Ti3Pd2 (space group I4/mmm) / GGA-PBEsol / E_form: -0.41 eV/atom
1T-PdSe2 (space group P-3m1), +2% uniaxial strain along [0001], other dimensions held / MACE-MPA-0 (machine-learned potential) (remark: without LO-TO splitting) / ω_max(Γ): 191 cm⁻¹ [experiment: unstrained PdSe2 (orthorhombic puckered pentagonal layered, Pbca): highest zone-centre phonon = 271.5 cm⁻¹ (300 K, Raman)]
triclinic Ta7Nb2Pd (space group P-1, No. 2) / r²SCAN / shear modulus μ: 59.5 GPa / elastic modulus: 162 GPa / Poisson ratio (ν): 0.36 / theoretical density: 14.7 g/cc / B: 196 GPa / universal anisotropy index (5G_V/G_R + K_V/K_R − 6): 0.07
orthorhombic Rb2Zn3S4 (space group Ibam, No. 72) / r²SCAN / formation energy relative to the convex hull: 0.0 meV per atom / energy of cohesion: 3.13 eV/atom / theoretical density: 3.81 g/cc
orthorhombic ScFeB4 (space group Pbam, No. 55) / r²SCAN / product of resistivity and electron mean free path along the least favourable axis: 26.7 ×10⁻¹⁶ Ω m²
tetragonal K7O2I2Br (space group I4/mmm, No. 139) / r²SCAN+rVV10 shifted to the HSE06 gap / ordinary-ray index of refraction at a wavelength of 589 nm: 1.73 / real part of the refractive index for E ∥ c at 589 nm: 1.74
monoclinic strontium gallate (space group P21/c, No. 14), oxygen-site vacancy, Wyckoff 4e, x = 0.23, y = 0.75, z = 0.29 / r²SCAN with HSE06 band edges (remark: further charges may be stable) / (0/2+) level relative to the valence band maximum: 2.71 eV / (0/2+) level's depth below the conduction band minimum: 2.22 eV
C4H3N2O3PZn (space group P21/c) / r²SCAN+rVV10 / hole effective mass at 9° from the normal to the bc plane: 1.5 mₑ / hole effective mass at 9° from the c axis: 5.0 mₑ / b-axis hole effective mass: 26 mₑ
cubic CsSn (space group P-43n, No. 218) / r²SCAN / Cs phonon band center: 46 cm⁻¹ / Sn phonon band center: 90 cm⁻¹
monoclinic Sc2Ni2Zn3 (space group C2/m, No. 12) / r²SCAN / unscreened free-electron (Drude) plasma energy: 4.42 eV / lowest principal unscreened plasma frequency: 2.94 eV / lowest plasmon frequency: 12.92 eV / −Re(ε)/Im(ε) at a wavelength of 633 nm: 0.40 / solar absorptance α_s (opaque): 36 % / luminous transmittance of a 10 nm thick film: 27 %
rhombohedral Co2InSnO6 (space group R3, No. 146), evaluated at temperature T = 600 K / r²SCAN+U / third-order force as a percentage of the second-order force for classical thermal displacements: 21 / four-phonon scattering as a percentage of all scattering of heat-carrying phonons: 8 / percentage of lattice thermal conductivity from wave-like tunnelling: 6
tetragonal Pt2AuZn3 (space group P4/mmm, No. 123), P = 1.5 GPa / MACE-MPA-0 (machine-learned potential) / lowest ω_opt(Γ) (< 0 if imaginary): 46.38 cm⁻¹
triclinic MnNpO4(OH)2 (space group P-1, No. 2) / r²SCAN+U / magnitude of the H quadrupole coupling constant: 0.282 MHz / H NQR frequency ν_NQR (highest line): 0.217 MHz
orthorhombic lithium carbide (space group Immm, No. 71) / GW (G0W0 from r²SCAN) / calculated lowest direct bandgap: 6.13 eV / quasiparticle weight at the valence band maximum: 0.77 / CBM quasiparticle weight Z: 0.82
monoclinic LiMn3Cl8 (space group C2/m, No. 12) / r²SCAN+rVV10 / calculated energy gap: 0.00 eV
monoclinic ScUBr6 (space group C2/m, No. 12) / r²SCAN+rVV10 / mean atomic volume: 32.6 Å3/atom